DFT results

compound  symmetry  system  method  remark  result  lab value
monoclinic zinc tungstate  -  -  r2SCANh  without LO-TO splitting  top zone-centre optical mode 923 cm^-1  highest zone-centre phonon 906.9 cm⁻¹ (Raman scattering)
amorphous TiO2  -  Rh on Ti's site  hybrid DFT (HSE06)  this method failed its lab check; a learned potential made the glass  σ of ε(+1/0) − E_VBM over sites 0.22 eV; σ of ε(0/-1) − E_VBM over sites 0.18 eV; σ of ε(-1/-2) − E_VBM over sites 0.37 eV; σ of ε(-2/-3) − E_VBM over sites 0.40 eV; σ of ε(-1/-3) − E_VBM over sites 0.27 eV  -
monoclinic yttrium oxide  -  -  derived from r2SCAN and from diffusion Monte Carlo on cohesion (with LDA's fixed nodes)  -  E_coh/V (DMC) 0.530 eV/Å³  -
HgCdC₄N₄S₄  I-4  -  hybrid DFT (HSE06)  -  computed band gap 3.60 eV  band gap 3.27 eV
arsenopyrite-type rhodium diantimonide  -  -  DFT (r2SCAN)  -  averaged Rh self-IFC 204 N/m; averaged Sb self-IFC 163 N/m  -
MoCrB  I4/mcm  random substitutional alloy  DFT (r2SCAN)  -  volume 10.8 A^3/atom  -
SrPtB₂O₆  R-3  at a temperature of 600 K  DFT (r2SCAN)  -  median group velocity vg of the heat carriers in the direction of maximum thermal conductivity 2.5 km s⁻¹; median lifetime of heat-carrying phonons along the direction of highest thermal conductivity 6.8 ps  -
PtV₃B₄  Pmmm  -  DFT (r2SCAN)  -  formation energy from the elements -0.74 eV atom⁻¹  -
magnesium aluminate (MgAl₂O₄)  Cmcm  Al vacancy, at the chemical potential limit most favorable to the defect  r2SCAN with HSE06 band edges  -  ΔHf (EF = E_VBM + Eg/2) -0.43 eV  -
Y₈C₂BiSb₃  Amm2  -  DFT (r2SCAN)  -  volume 26.0 A^3/atom  -
MoErO₄Cl  C2/m  Cl-on-O antisite defect, Wyckoff site 8j, x = 0.2, y = 0.31, z = 0.15, optimal growth conditions for forming the defect  r2SCAN with HSE06 band edges  further charges may be stable  ΔHf (EF = E_VBM + Eg/2) 1.09 eV  -
Sn₄Pd  Ccce  -  DFT (r2SCAN)  -  percent change in lattice parameter a per 1% change in volume 0.28; relative change in lattice constant b (%) for a volume expansion of 1% 0.40; Δc/c (%) per 1% ΔV/V 0.32  -